DFT results

Calculations on Pd8Ni3Pt (space group P1) with PBEsol yield a cell parameter a of 5.218 Å, a length of lattice vector b of 5.394 Å, a cell parameter along the c axis of 6.879 Å, a theoretical density of 12.30 g/cm3, an average nearest-neighbour interatomic distance of 2.597 Å and a d_min(Pt–first shell) of 2.576 Å.
With r2SCAN, we obtain for Zn on the Ga site (Zn(Ga)) (4-fold site) in YAu2Ga2 (space group Cmme) (1/12 substitution) a cell parameter a of 6.091 Å, a length of lattice vector b of 6.088 Å, a cell parameter along the c axis of 10.55 Å, an average nearest-neighbor distance at the 4-coordinate dopant site of 2.580 Å and a relative variation of the volume per atom of -0.114 %.
With r2SCAN+rVV10, we obtain for ZrPtSe2Te2 (space group P-3m1) a cell parameter a of 3.827 Å, a cell parameter along the c axis of 12.01 Å, a theoretical density of 7.625 g/cm3 and an average nearest-neighbour interatomic distance of 2.711 Å.
With r2SCAN, we obtain for tetragonal lead titanate (space group P4mm) a cell parameter a of 3.868 Å, a theoretical density of 7.721 g/cm3, an average nearest-neighbour interatomic distance of 1.995 Å, a d_min(Pb–first shell) of 2.497 Å and a maximum first-shell Pb–neighbour separation r_max of 2.802 Å. Experimentally, it has a = 3.896, c = 4.136 Å (tetragonal perovskite type) and a density of 7.999 g/cm³ (tetragonal, single crystal).
Calculations on Pb2TeI2 (space group R-3m) with r2SCAN+rVV10 yield a cell parameter a of 4.573 Å, a cell parameter along the c axis of 32.37 Å, a theoretical density of 6.765 g/cm3 and an average nearest-neighbour interatomic distance of 3.240 Å.
With r2SCAN, we obtain for CsLuCl2Br2 (space group R3m) (external pressure of 0.5 GPa) a cell parameter a of 5.052 Å, a cell parameter along the c axis of 26.90 Å, a theoretical density of 4.512 g/cm3, an average nearest-neighbour interatomic distance of 2.859 Å, a d_min(Lu–first shell) of 2.560 Å and a maximum first-shell Lu–neighbour separation r_max of 2.967 Å.
Calculations on SnSi5C6 (space group P3m1) (biaxially strained by -2.4% in the (0001) plane) with r2SCAN yield a cell parameter a of 3.083 Å, a cell parameter along the c axis of 15.67 Å, a theoretical density of 4.263 g/cm3, an average nearest-neighbour interatomic distance of 1.886 Å, a d_min(Sn–first shell) of 2.029 Å and a maximum first-shell Sn–neighbour separation r_max of 2.192 Å.
With optB86b-vdW, we obtain for CdCl2-type ferrous chloride a cell parameter a of 3.469 Å and a cell parameter along the c axis of 17.580 Å. As measured, it has a = 3.579 Å (CdCl2 type).
Calculations on As on the N site (As(N)) (site 8 of 8) in ScIn3Ga4N8 (space group Pm) (1/16 substitution) with r2SCAN yield a cell parameter a of 5.920 Å, a length of lattice vector b of 3.414 Å, a cell parameter along the c axis of 10.96 Å, an average nearest-neighbor distance at the 4-coordinate dopant site of 2.356 Å and a relative variation of the volume per atom of 4.360 %.
Calculations on Sr2SnGe2 (space group P2/m) with r2SCAN yield a cell parameter a of 4.027 Å, a length of lattice vector b of 4.680 Å, a cell parameter along the c axis of 7.750 Å, a theoretical density of 5.169 g/cm3, an average nearest-neighbour interatomic distance of 2.908 Å and an average distance from Ge to its 2 nearest neighbors of 2.507 Å.
Calculations on Ga substituting for B in YNi3AuB (space group P-31m) (1 in 6) with r2SCAN yield a cell parameter a of 5.138 Å, a cell parameter along the c axis of 7.268 Å, an average nearest-neighbor distance at the 6-coordinate dopant site of 2.240 Å and a relative variation of the volume per atom of 2.740 %.
With r2SCAN, we obtain for In2Al2As3Sb (space group Amm2) a cell parameter a of 4.234 Å, a length of lattice vector b of 8.516 Å and a cell parameter along the c axis of 12.02 Å.
Calculations on cubic calcium metasilicate perovskite with HSE06 yield a cell parameter a of 3.567 Å, a theoretical density of 4.249 g/cm3 and an average nearest-neighbour interatomic distance of 1.931 Å. Experiment gives it a density of 4.258 g/cm³ (cubic perovskite, zero-pressure value from Birch-Murnaghan fit to high-pressure data, diamond-anvil X-ray diffraction).
Calculations on SbSe (space group Cm) with rev-vdW-DF2 yield a cell parameter a of 5.709 Å, a length of lattice vector b of 14.17 Å, a cell parameter along the c axis of 3.978 Å, a theoretical density of 5.772 g/cm3, an average nearest-neighbour interatomic distance of 2.713 Å and an average distance from Se to its 2 nearest neighbors of 2.722 Å.
Calculations on H-phase Ti2AlN with vdW-DF-cx yield a cell parameter a of 2.969 Å and a cell parameter along the c axis of 13.567 Å. As measured, Ti2AlN (P63/mmc) has a = 2.994, c = 13.61 Å (H phase, hexagonal).
With r2SCAN, we obtain for LaAu2ZnAl2 (space group C2/m) a cell parameter a of 7.611 Å, a length of lattice vector b of 4.398 Å and a cell parameter along the c axis of 7.221 Å.
Calculations on HoSCl (space group Pmmn) (under uniaxial strain of -0.75% in the [001] direction) with rev-vdW-DF2 yield a cell parameter a of 4.021 Å, a length of lattice vector b of 5.328 Å, a cell parameter along the c axis of 7.286 Å, a theoretical density of 4.946 g/cm3, an average nearest-neighbour interatomic distance of 2.671 Å and a d_min(Ho–first shell) of 2.653 Å.
With r2SCAN, we obtain for In on the Au site (In(Au)) (4-fold site) in Sr2Au3Al4Sb (space group P-4m2) (1/12 substitution) a cell parameter a of 4.568 Å, a cell parameter along the c axis of 10.74 Å, an average nearest-neighbor distance at the 4-coordinate dopant site of 2.944 Å and a relative variation of the volume per atom of 1.287 %.
Calculations on Hf5FeSb2 (space group C2/c) with r2SCAN yield a cell parameter a of 12.18 Å, a length of lattice vector b of 10.83 Å and a cell parameter along the c axis of 5.560 Å.
Calculations on Sr3CuAg2As3 (space group R32) (external pressure of 2 GPa) with r2SCAN yield a cell parameter a of 7.553 Å, a cell parameter along the c axis of 12.89 Å, a theoretical density of 6.001 g/cm3, an average nearest-neighbour interatomic distance of 2.719 Å, a d_min(Ag–first shell) of 2.585 Å and a maximum first-shell Ag–neighbour separation r_max of 2.585 Å.
With r2SCAN, we obtain for Ti4NiZn (space group P4/mmm) a cell parameter a of 2.981 Å, a cell parameter along the c axis of 10.30 Å, a theoretical density of 5.723 g/cm3 and an average nearest-neighbour interatomic distance of 2.681 Å.
Calculations on TiSTe (space group P3m1) with r2SCAN+D3(BJ) yield a cell parameter a of 3.582 Å, a cell parameter along the c axis of 18.91 Å, a theoretical density of 4.918 g/cm3, an average nearest-neighbour interatomic distance of 2.529 Å, a d_min(Te–first shell) of 2.784 Å and a maximum first-shell Te–neighbour separation r_max of 2.786 Å.
With r2SCAN, we obtain for MoPt2 (space group Immm) a cell parameter a of 2.760 Å, a length of lattice vector b of 3.955 Å, a cell parameter along the c axis of 8.305 Å, a theoretical density of 17.81 g/cm3 and an average nearest-neighbour interatomic distance of 2.729 Å. When it is measured, a = 2.748, b = 3.915, c = 8.238 Å (diffraction, on the paper's own axes).
With HSE06, we obtain for Al5PAsSb3 (space group Imm2) a cell parameter a of 4.199 Å, a length of lattice vector b of 4.200 Å, a cell parameter along the c axis of 29.55 Å, a theoretical density of 3.863 g/cm3, an average nearest-neighbour interatomic distance of 2.551 Å and a minimum atomic pair distance r_min of 2.444 Å.
Calculations on RhAu2Bi4 (space group C2/m) with r2SCAN yield a cell parameter a of 10.60 Å, a length of lattice vector b of 8.810 Å and a cell parameter along the c axis of 9.118 Å.
With HSE06, we obtain for Ga4BP5 (space group R3m) a cell parameter a of 3.740 Å, a cell parameter along the c axis of 46.11 Å, a theoretical density of 3.965 g/cm3, an average nearest-neighbour interatomic distance of 2.240 Å and a minimum atomic pair distance r_min of 1.958 Å.
With r2SCAN, we obtain for YScRhPt (space group P4mm) a cell parameter a of 3.345 Å and a cell parameter along the c axis of 6.726 Å.
With r2SCAN, we obtain for Ag2HgSiSe2Te2 (space group Pm) a cell parameter a of 7.434 Å, a length of lattice vector b of 8.641 Å, a cell parameter along the c axis of 7.544 Å, a theoretical density of 6.240 g/cm3, an average nearest-neighbour interatomic distance of 2.498 Å and a β (conventional cell) of 109.6 degrees.
With r2SCAN, we obtain for YGe (space group P21/m) a cell parameter a of 4.287 Å, a length of lattice vector b of 3.955 Å, a cell parameter along the c axis of 5.776 Å, a theoretical density of 5.900 g/cm3, an average nearest-neighbour interatomic distance of 2.829 Å and an average distance from Ge to its 2 nearest neighbors of 2.687 Å.
With r2SCAN, we obtain for cubic Laves phase LuFe2 a cell parameter a of 7.214 Å. In experiments on LuFe2 (Fd-3m), a = 7.222 Å (C15 Cu2Mg type).
Calculations on Ag on the Au site (Ag(Au)) in Y7Au2Te2 (space group Imm2) (1/6 substitution) with r2SCAN yield a cell parameter a of 4.069 Å, a length of lattice vector b of 15.63 Å, a cell parameter along the c axis of 9.781 Å, an average nearest-neighbor distance at the 7-coordinate dopant site of 3.031 Å and a relative variation of the volume per atom of 0.188 %.
Calculations on Pd5Cu2Sb (space group Fmmm) with r2SCAN yield a cell parameter a of 9.223 Å, a length of lattice vector b of 9.230 Å and a cell parameter along the c axis of 11.34 Å.